First-principles data

[r²SCAN] Li2PuN2 (P-3m1): color coordinate L* = 54, CIE a* = 2, color parameter b* = 2, chroma in the CIE L*a*b* colour space = 2
[r2SCAN+rVV10] Na8UO6 (R-3), calculated at 600 K: median phonon MFP for thermal transport = 23 nm, thermal-conductivity-weighted median phonon group velocity = 2.8 km/s, median lifetime of the phonons responsible for heat conduction = 5.9 ps
[r²SCAN] Ca4Ta2O9 (P-3c1), calculated at 300 K: 100 × F_cubic/F_harmonic at classical thermal displacements = 15, four-phonon percentage of the total scattering rate of heat-carrying phonons = 4, coherences' conductivity κC as a percentage of total lattice thermal conductivity = 10
[vdW-DF-cx] Rb2MgMnF6 (Fm-3m), spin-restricted (remark: doubtful: it includes the strain energy of another functional's geometry): energy relative to the FM-initialized state = 2948 meV per Mn atom
[HSE] Hf2AlN MAX phase (remark: without scattering by electrons; metallic, and in good metals electrons carry most of the heat; the lattice part leaves out scattering by electrons, so may be too high): electronic thermal conductivity at 300 K from the Wiedemann–Franz law (r2SCAN) = 40.00 W/(m·K), lattice thermal conductivity along the a axis at 300 K from the Boltzmann transport equation with HSE06 = 32.92 W/(m·K), κph,b (300 K, HSE06 BTE) = 32.92 W/(m·K), lattice thermal cond. κ_latt ∥ c (T = 300 K, HSE06, Boltzmann eq.) = 16.65 W/(m·K), orientation-averaged phonon thermal conductivity at 300 K excluding phonon-isotope scattering (BTE with the HSE06 hybrid functional) = 28.87 W/(m·K), κph at 300 K along the most thermally conductive direction, from the BTE at the HSE06 level = 32.92 W/(m·K)
[r²SCAN] Cu2Mg(PO4)2 (P1): bulk elastic modulus = 91 GPa
[r²SCAN] Eu2SiO4 (Pnma): CBM effective mass = 0.46 m_0
[r²SCAN] BaAl2O4 (Ama2): ε(0) = 10
[r2SCAN+rVV10 with HSE06 band edges] Fm-3m ErSb(100) on Pca21 HfO2(100) (remark: this method failed a lab check: a barrier's change between two metals on one substrate; 4f levels left out): Schottky barrier height for electrons = 1.52 eV, Schottky barrier height for holes = 4.52 eV
[r²SCAN] delafossite AgRhO2 (R-3m): average linear thermal expansivity at T = 300 K = 6.3 ×10⁻⁶ K⁻¹, linear thermal expansivity α averaged over the range 300–1000 K = 7.6 ×10⁻⁶ K⁻¹, mean linear CTE at 300 K (full QHA) = 6.4 ×10⁻⁶ K⁻¹, Gruneisen constant at 300 K = 1.17, isochoric temperature derivative of pressure at 300 K = 2.9 MPa/K, ZPE-induced relative change in equilibrium volume = 0.64 % of volume
[PBE0] tetragonal rutile SnO2, F_O–N_O complex (remark: F_O–N_O(+6) can rearrange into a lower defect; F_O–N_O(+6) may not be converged; F_O–N_O(+5) may not be converged; the host may rearrange around F_O–N_O(+5); the host may rearrange around F_O–N_O(+6)): (5+/6+) CTL above the VBM = 0.57 eV
[r²SCAN] CaAu4Bi2 (R-3m): heat of formation = -0.2 eV per atom
[r2SCAN+rVV10] CsAgHfTe3 (Cmcm), neutral Va_Ag defect, Ag-rich: formation energy = 0.0 eV
[r2SCAN + SOC] Rb2AgNbO4 (I-4): energy separation of the spin-split valence bands = 3 meV, spin splitting ΔCB = 0.00 meV
[HSE06 + SOC] Sr2Cu2ZnO2Se2 (I4/mmm), p-type carriers: Seebeck coefficient at 600 K and a carrier concentration of 1e+18 cm⁻³ = 648 μV/K, Seebeck coefficient at 600 K and a carrier concentration of 1e+19 cm⁻³ = 451 μV/K, Seebeck coefficient at 600 K and a carrier concentration of 1e+20 cm⁻³ = 261 μV/K, Seebeck coefficient at 600 K and a carrier concentration of 1e+21 cm⁻³ = 107 μV/K
[r²SCAN] YO (R-3m): total magnetic moment per atom = 0.0 μB per atom
[r2SCAN+rVV10] Cu2ZrSe3 (C2/m): theoretical density = 6.08 g/cc, energy relative to the most stable decomposition products = -18 meV/atom, cohesive energy of the solid = 4.60 eV per atom
[HSE06+D3(BJ)] C26H12S8 (P-1), 1 GPa (remark: doubtful): mh* (harmonic average over directions) = 0.916 m_0
[r²SCAN] Mg3ZrCu8 (P3m1): Im ε_inter at ħω = 3 eV = 8.5, Im ε_inter at ħω = 5 eV = 6.2
[r²SCAN] V4AlC2Sb (P-6m2): bulk elastic modulus = 163 GPa
[r2SCAN+rVV10 with HSE06 band edges] SnS2 (R-3m), Nb_Sn defect, direct coordinates 0 0 0.44, Wyckoff symbol 6c: number of unpaired spins in charge state +1 = 0.00, number of unpaired spins in charge state 0 = 1
[r²SCAN] CuRhF6 (P-31c): heat of formation = -1.8 eV per atom
[rMS-RPBEl] NbPt2 (Immm), uniaxial strain ∥ [010]: +2%: volume per atom = 16 Å3/atom; vs measured: unstrained NbPt2 (Immm): volume 15.60 Å³/atom (diffraction)
[r²SCAN] LaIr2Ga3 (Cmcm): elastic stiffness constant C44 = 50.9 GPa, elastic stiffness constant C55 = 34.9 GPa, elastic stiffness constant C66 = 48.8 GPa
[r2SCAN+rVV10 with HSE06 band edges] K2AuP (Cmcm), K vacancy, in the growth that favours it most (remark: further charges may be stable): charge-state -1 formation energy (EF at the VB maximum) = 1.18 eV
[r²SCAN] Mg2Cu (Fddd): orbital-resolved DOS at EF for Cu 3d (eV⁻¹ per Cu atom) = 0.058
[r²SCAN] EuMn2P2 (P-3m1): total magnetic moment per atom = 0.0 μB per atom
[r²SCAN] Pt7Sn (Fm-3m): number of electrons in occupied 5d states per Pt atom = 9.0, occupied Pt 5d band center relative to the Fermi level = -3.35 eV, number of electrons in occupied 5s states per Sn atom = 1.4, occupied Sn 5s band center relative to the Fermi level = -8.11 eV, number of electrons in occupied 5p states per Sn atom = 2.5, occupied Sn 5p band center relative to the Fermi level = -5.48 eV
[r2SCAN with HSE06 band edges] Mg2Si2As3P (C2), Si_Mg defect: number of unpaired spins in charge state +2 = 0.00, number of unpaired spins in charge state +1 = 1, number of unpaired spins in charge state 0 = 0.00
[r2SCAN+rVV10] Al4GeSiTe2 (P3m1): total magnetic moment per atom = 0.0 μB per atom
[r²SCAN] Co2PtS4 (Fd-3m), calculated at 600 K: 50% thermal conductivity accumulation frequency at 100 nm grain size = 67 cm-1, 90% thermal conductivity accumulation frequency at 100 nm grain size = 214 cm-1
[r2SCAN+rVV10] HgNp2Cl6 (C2/m): heat of formation = -2.0 eV per atom